compound & symmetry & functional & remark & result & measured \\
\hline
CsK2PuCl5 & Immm & HSE06 & - & calculated direct gap E$_g$^dir 0.82 eV & - \\
KZnGaF6 & Imma & HSE06 & - & calculated direct gap E$_g$^dir 6.33 eV; calculated band-gap energy (incl. SOC) 6.32 eV & - \\
InRbTe$_2$ & I4/mcm, No. 140 & r2SCAN+rVV10 & - & calculated direct gap E$_g$^dir 1.68 eV & - \\
TmNi2SbO6 & R3 & HSE06 & 4f levels left out & calculated direct gap E$_g$^dir 4.31 eV; calculated band-gap energy (incl. SOC) 4.19 eV & - \\
MoHfRb$_2$N$_4$ & I$\bar{4}$, No. 82 & HSE06 & - & calculated direct gap E$_g$^dir 3.04 eV; calculated band-gap energy (incl. SOC) 2.90 eV; calculated minimum direct band gap with spin-orbit coupling 3.02 eV & - \\
SnFe$_2$Cl$_6$ & C2/m, No. 12 & HSE06 & - & calculated direct gap E$_g$^dir 3.32 eV; calculated band-gap energy (incl. SOC) 3.26 eV & - \\
AuInTe2 & I-42m & HSE06 & - & calculated direct gap E$_g$^dir 1.89 eV; calculated band-gap energy (incl. SOC) 1.72 eV; calculated minimum direct band gap with spin-orbit coupling 1.72 eV & - \\
Cs2TiF5 & Pmmm & HSE06 & - & calculated direct gap E$_g$^dir 3.27 eV & - \\
La3ScO6 & Ia-3 & HSE06 & - & calculated direct gap E$_g$^dir 4.17 eV; calculated band-gap energy (incl. SOC) 3.92 eV & - \\
IrF4 & Cmce & r2SCAN+rVV10 & - & calculated direct gap E$_g$^dir 0.33 eV & - \\
In$_2$BF$_5$ & Cm, No. 8 & HSE06 & - & calculated direct gap E$_g$^dir 1.50 eV; calculated band-gap energy (incl. SOC) 1.52 eV & - \\
CsTl$_{2}$HCl$_{4}$ & Fmm2 & HSE06 & - & calculated direct gap E$_g$^dir 2.88 eV; calculated band-gap energy (incl. SOC) 2.46 eV; calculated minimum direct band gap with spin-orbit coupling 2.61 eV & - \\
AgLuP$_2$S$_6$ & P$\bar{3}$1c, No. 163 & HSE06 & - & calculated direct gap E$_g$^dir 3.34 eV; calculated band-gap energy (incl. SOC) 3.27 eV & - \\
Ta2Pd3S8 & Pbam & HSE06 & - & calculated direct gap E$_g$^dir 1.64 eV; calculated band-gap energy (incl. SOC) 1.54 eV; calculated minimum direct band gap with spin-orbit coupling 1.63 eV & - \\
orthorhombic perovskite TiCaO$_3$ & - & r²SCAN & - & calculated direct gap E$_g$^dir 2.83 eV & smallest direct gap 3.5 eV (orthorhombic perovskite, Gamma-Gamma, approximate) \\
CuFeCs$_2$H$_6$ & P$\bar{3}$m1, No. 164 & HSE06 & - & calculated direct gap E$_g$^dir 2.60 eV & - \\
CsZn4(BO3)(PO4)2 & P21/m & HSE06 & - & calculated direct gap E$_g$^dir 5.58 eV; calculated band-gap energy (incl. SOC) 5.48 eV & - \\
PbIn2I8 & C2/m & HSE06 & - & calculated direct gap E$_g$^dir 2.74 eV; calculated band-gap energy (incl. SOC) 2.43 eV; calculated minimum direct band gap with spin-orbit coupling 2.46 eV & - \\
Cd$_2$SO$_6$H$_2$ & C2/c, No. 15 & HSE06 & - & calculated direct gap E$_g$^dir 4.76 eV; calculated density 4.46 g/cm³; E$_{compound}$ − E$_{competing}$ phases -33 meV/atom & density 4.56 g/cm³ (β) \\
InNbO4 & P2/c & HSE06 & - & calculated direct gap E$_g$^dir 4.94 eV; calculated band-gap energy (incl. SOC) 4.81 eV & - \\
ZrTm$_3$Li$_3$S$_8$ & R$\bar{3}$m, No. 166 & HSE06 & 4f levels left out & calculated direct gap E$_g$^dir 2.54 eV & - \\
Th$_2$N$_2$S & P$\bar{3}$m1, No. 164 & r2SCANh & - & calculated direct gap E$_g$^dir 2.61 eV; calculated band-gap energy (incl. SOC) 2.31 eV; calculated density 8.98 g/cm³; E$_{compound}$ − E$_{competing}$ phases -300 meV/atom & density 9.04 g/cm³ (Ce2O2S type, X-ray density, X-ray diffraction) \\
CsBa$_2$N$_{15}$ & Pnma, No. 62 & HSE06 & - & calculated direct gap E$_g$^dir 5.19 eV; calculated band-gap energy (incl. SOC) 5.19 eV & - \\
PHF$_4$ & Pnma, No. 62 & HSE06 & - & calculated direct gap E$_g$^dir 10.26 eV & - \\
Rb2LiVBr6 & C2/m & HSE06 & - & calculated direct gap E$_g$^dir 2.77 eV & - \\
GdHBrCl & P$\bar{6}$m2, No. 187 & r2SCAN+rVV10 & - & calculated direct gap E$_g$^dir 3.38 eV & - \\
KPbCeCl6 & P-31c & HSE06 & - & calculated direct gap E$_g$^dir 4.86 eV & - \\
HgK$_2$Se & Fm$\bar{3}$m, No. 225 & HSE06 & - & calculated direct gap E$_g$^dir 2.49 eV; calculated band-gap energy (incl. SOC) 2.25 eV; calculated minimum direct band gap with spin-orbit coupling 2.25 eV & - \\
TiLi$_2$Na$_2$S$_4$ & I$\bar{4}$2m, No. 121 & HSE06 & - & calculated direct gap E$_g$^dir 3.96 eV; calculated band-gap energy (incl. SOC) 3.74 eV & - \\
YGaTe2 & R-3m & HSE06 & - & calculated direct gap E$_g$^dir 1.32 eV & - \\
C$_{18}$H$_{18}$N$_4$O$_8$S$_2$Zn & P$\bar{1}$, No. 2 & r2SCAN+rVV10 & - & calculated direct gap E$_g$^dir 2.87 eV & - \\
SiO$_2$ & I$\bar{4}$3m, No. 217 & HSE06 & - & calculated direct gap E$_g$^dir 7.66 eV; calculated band-gap energy (incl. SOC) 7.49 eV & SiO2 (P42/mnm): optical gap 8.75 eV (single crystal, 290 K, optical absorption threshold); SiO2 (quartz, P3121): band gap 9.0 eV (approximate) \\